{"compound": "(001) Cs1 P3 Si3 surface", "space_group": "P2/m, monoclinic", "method": "r2SCAN+rVV10", "surface ionization energy [eV]": 3.76}
{"compound": "moganite (silicon dioxide)", "system": "(001)-oriented surface, 10.3 Å film", "method": "HSE06@PBE", "surface ionization energy [eV]": 8.06, "observed": "SiO2 (amorphous): surface ionisation energy 9.4 eV"}
{"compound": "(11-20) ordered Mg0.5Cd0.5Se surface", "space_group": "P3m1, trigonal", "system": "6.4 Å film", "method": "LDA", "surface ionization energy [eV]": 6.18}
{"compound": "(100) F4 Ge5 O8 surface", "space_group": "P2/m, monoclinic", "method": "r2SCAN+rVV10", "surface ionization energy [eV]": 9.93}
{"compound": "ordered WS1.5Se0.5", "space_group": "Pm, monoclinic", "system": "nanosheet, 1 layer", "method": "HSE06@PBE", "surface ionization energy [eV]": 5.71}
{"compound": "SnPtS4", "system": "sheet", "method": "r²SCAN", "ionization energy [eV]": 6.40}
{"compound": "(110) zinc blende gallium(III) phosphide surface", "space_group": "F-43m, cubic", "system": "13.5 Å film", "method": "PBEsol", "surface ionization energy [eV]": 5.30, "observed": "surface ionisation energy 6.01 eV ((110) face)"}
{"compound": "CaH2O2", "system": "sheet, -3% biaxial strain in its plane", "method": "r²SCAN", "ionization energy [eV]": 5.16}
{"compound": "ordered Hf0.75Ti0.25S2", "space_group": "P-3m1, trigonal", "system": "nanosheet, 2 layers", "method": "HSE06", "surface ionization energy [eV]": 6.72}
{"compound": "stannous oxide (SnO)", "system": "nanosheet, +1% biaxial strain in its plane", "method": "vdW-DF-cx", "ionization energy [eV]": 5.53}
{"compound": "Mo1 S1 Se1", "space_group": "P-3m1, trigonal", "system": "nanosheet, 3 layers", "method": "PBE+D3(BJ)", "remark": "doubtful", "surface ionization energy [eV]": 5.32}
{"compound": "hafnium orthosilicate (HfSiO4)", "space_group": "I41/amd, tetragonal", "system": "(110)-oriented surface, 7.0 Å film", "method": "PBEsol", "surface ionization energy [eV]": 7.88}
{"compound": "Cl1 Ge1 P1 Sn1", "space_group": "Pmn21, orthorhombic", "system": "nanosheet, 2 layers", "method": "r2SCAN+rVV10", "surface ionization energy [eV]": 5.75}
{"compound": "gallium orthoniobate (GaNbO4)", "space_group": "I-4m2, tetragonal", "system": "(100)-oriented surface, 5.7 Å film", "method": "HSE06@PBE", "surface ionization energy [eV]": 7.72}
{"compound": "Bi5SbTe9", "space_group": "Cm", "system": "sheet, 2 layers", "method": "LDA", "surface ionization energy [eV]": 5.32}
{"compound": "bismuth tribromide (BiBr3)", "space_group": "P-31m, trigonal", "system": "nanosheet, 1 layer", "method": "rSCAN", "surface ionization energy [eV]": 7.54}
{"compound": "Al2S3", "space_group": "R-3c", "system": "(0001) surface, 8.2 Å film", "method": "PBE0@PBE", "surface ionization energy [eV]": 8.04}